crystal, symmetry, case, theory, remark, result, experiment
Zr-V-Ir compound Zr2V3Ir, #194, -, HSE06 hybrid DFT, -, density of states within about 0.4 eV of the Fermi energy 0.615 states/eV per atom, -
Ba2Ag4Ga3Al, C222, "neutral Ag vacancy (site 1 of 3), 30-atom cell", AM05, -, density of states within about 0.4 eV of the Fermi energy 0.592 states/eV per atom, -
Sc5GeSe5, #2, "neutral Ge-on-Sc antisite defect (GeSc) (site 3 of 3), supercell size: 33 atoms", DFT (PBEsol), doubtful: it relaxed to a cell whose proportions differ from the given one's by over 8%, density of states within about 0.4 eV of the Fermi energy 0.200 states/eV per atom, -
UNi2B2C, I4/mmm, +0.75% uniaxial strain along [110], DFT (PBEsol), -, density of states within about 0.4 eV of the Fermi energy 1.004 states/eV per atom; maximum local spin moment 1.017 μ_B; strain energy 0.723 meV atom⁻¹; stress along the uniaxial loading direction (positive for tension) 2.724 GPa, -
BaSrNi2Zn2Ge4, #21, -, HLE17, -, density of states within about 0.4 eV of the Fermi energy 0.453 states/eV per atom, -
CaLa2SnN (calcium lanthanum tin nitride), #123, -, HSE12s, -, density of states within about 0.4 eV of the Fermi energy 0.372 states/eV per atom, -
Mn4HgO5, I4/m, no spin, mBEEF, -, density of states within about 0.4 eV of the Fermi energy 1.182 states/eV per atom; energy relative to the FM-initialized state 2414 meV per Mn atom, -
Al3N2As, #156, "neutral N vacancy (VN) (site 3 of 4), supercell size: 36 atoms", r2SCAN meta-GGA, -, density of states within about 0.4 eV of the Fermi energy 0.172 states/eV per atom, -
Co-Ir-Ag-Al compound CoIrAgAl3, #139, -, PBEsol+SOC, -, density of states within about 0.4 eV of the Fermi energy 0.377 states/eV per atom, -
Cu3SbS4, #215, P-42m atomic arrangement, r2SCAN meta-GGA, doubtful: a label or description may not fit the structure that was computed, density of states within about 0.4 eV of the Fermi energy 0.296 states/eV per atom; energy relative to the P-43m ordering -0.003 meV atom⁻¹, -
BaSrPt2In4, P-1, -, DFT (PBEsol), -, density of states within about 0.4 eV of the Fermi energy 0.428 states/eV per atom; enthalpy of mixing ΔH_mix from the Cmcm end members BaPtIn2 and SrPtIn2 4.032 meV atom⁻¹, -
Y4SnBi2, I-42d, -, HSE12, -, density of states within about 0.4 eV of the Fermi energy 0.777 states/eV per atom, -
Ti-Nb-W-Al compound TiNbWAl9, #8, "neutral Al vacancy (VAl) (next to 8 Al, 3 Ti and 1 W), supercell size: 36 atoms", TM, -, density of states within about 0.4 eV of the Fermi energy 0.320 states/eV per atom, -
L10 NiPt, #123, -, HSE06 hybrid DFT, -, density of states within about 0.4 eV of the Fermi energy 0.344 states/eV per atom; spin polarization near the Fermi level -36.73 %; maximum local spin moment 1.261 μ_B, "Ni0.5Pt0.5 (alloy, Fm-3m): ordered moment = 0.28 μB (for Ni, magnetic diffuse neutron scattering)"
TaSn4Se10 (tantalum tin selenide), #164, "Sb on the Sn site (SbSn) (site 2 of 2), site fraction 1/12", r2SCAN+D3(BJ), -, density of states within about 0.4 eV of the Fermi energy 0.215 states/eV per atom, -
Ag5SnSe6, C2/m, -, r2SCAN meta-GGA, -, density of states within about 0.4 eV of the Fermi energy 0.407 states/eV per atom, -
Mg3Mn3Se4Te2, P3m1, on the lattice of Mg3Zn3Se4Te2, DFT (PBEsol), -, density of states within about 0.4 eV of the Fermi energy 0.322 states/eV per atom; spin polarization near the Fermi level -66.31 %; maximum local spin moment 4.302 μ_B, -
CaZrIr4Si4 (calcium zirconium iridium silicide), #123, "Pd on the Ir site (PdIr), site fraction 1/12", r2SCAN meta-GGA, -, density of states within about 0.4 eV of the Fermi energy 0.302 states/eV per atom, -
TiMo5Ir2, P-4m2, "neutral Ir vacancy, 32-atom cell", r2SCAN meta-GGA, -, density of states within about 0.4 eV of the Fermi energy 0.933 states/eV per atom, -
Y2InP (yttrium indium phosphide), #166, "neutral Y-on-In antisite defect (YIn), supercell size: 28 atoms", DFT (PBEsol), -, density of states within about 0.4 eV of the Fermi energy 0.635 states/eV per atom, -
Mg-Ni-Zn compound MgNiZn10, #44, -, DFT (PBEsol), -, density of states within about 0.4 eV of the Fermi energy 0.216 states/eV per atom, -
TaO, Pm-3m, "Sb substituting for Ta, 1 in 12", DFT (PBEsol), "doubtful: the average over energy may be far from the value at the Fermi level itself, and can even change the other way", density of states within about 0.4 eV of the Fermi energy 0.295 states/eV per atom, -
Mg-Au-In compound Mg7Au2In, #139, "neutral Mg-on-Au antisite defect (MgAu), supercell size: 50 atoms", r2SCAN meta-GGA, -, density of states within about 0.4 eV of the Fermi energy 0.364 states/eV per atom, -
Pt-Ni compound Pt3Ni5, #160, "Ag on the Ni site (AgNi) (site 3 of 5), 20% Ag substitution", mTASK, -, density of states within about 0.4 eV of the Fermi energy 0.765 states/eV per atom; spin polarization near the Fermi level -60.46 %; net spin magnetic moment per cell 4.267 μ_B; maximum local spin moment 1.119 μ_B, -